With r2SCAN+rVV10, we obtain for AgNCO [Cmcm] (remark: doubtful) a lattice constant a of 3.564 Å. In experiments on AgNCO (Cmcm), a = 3.88, b = 10.752, c = 5.804 Å (crystal structure redetermination, on the paper's own axes).
With r2SCAN meta-GGA, we obtain for Mo₅Cr [C2/m] (uniaxial strain ε = -0.5% along [010]) a lattice constant a of 9.835 Å, a length of lattice vector b of 3.096 Å, a c lattice constant of 6.221 Å, a density of 9.824 g/cm^3, a mean distance to the closest neighbouring atom of 2.666 Å and a shortest Cr–neighbor distance in the first coordination shell of 2.657 Å.
With r2SCAN meta-GGA, we obtain for rhombohedral Bi a lattice constant a of 4.543 Å and a c lattice constant of 12.282 Å. Measurements on it find a = 4.55 Å (hexagonal axes).
Calculations on the Mn_Fe defect in HfZrFe₄ [F-43m] (substitution level 1/16) with DFT (PBEsol) yield a lattice constant a of 6.921 Å, a mean distance between the dopant and its 6 nearest neighbours of 2.450 Å and a lattice volume change on a per-atom basis of 0.056 %.
Calculations on HfSnS4 [C2/m] with r2SCAN+D3(BJ) yield a lattice constant a of 13.36 Å, a length of lattice vector b of 3.630 Å, a c lattice constant of 6.360 Å, a density of 5.162 g/cm^3, a mean distance to the closest neighbouring atom of 2.541 Å and a ∠(a, c) of the conventional cell of 117.4 deg.
With r2SCAN meta-GGA, we obtain for Pt₁₂AuSb₃ [P4/mmm] a lattice constant a of 4.031 Å and a c lattice constant of 16.23 Å.
With HSE06 hybrid DFT, we obtain for ScO₂ [C2/m] a lattice constant a of 6.552 Å, a length of lattice vector b of 3.364 Å, a c lattice constant of 5.742 Å, a density of 4.060 g/cm^3, a mean distance to the closest neighbouring atom of 1.882 Å and a ∠(a, c) of the conventional cell of 95.73 deg.
With r2SCAN meta-GGA, we obtain for BaZrAsPO₈ [Cm] (under biaxial strain of -0.8% in the (001) plane) a lattice constant a of 8.511 Å, a length of lattice vector b of 5.421 Å, a c lattice constant of 7.999 Å, a density of 4.170 g/cm^3, a mean distance to the closest neighbouring atom of 1.737 Å and a shortest Zr–neighbor distance in the first coordination shell of 2.032 Å.